Computed values

Task: estimate the r²SCAN result for BaCu2Se2 (I4/mmm, tetragonal) (-1.5% biaxial strain in the (001) plane).
Answer: volume 21.2 Å³ per atom
Experiment gives unstrained BaCu2Se2 (I4/mmm) a volume of 21.52 Å³/atom (diffraction).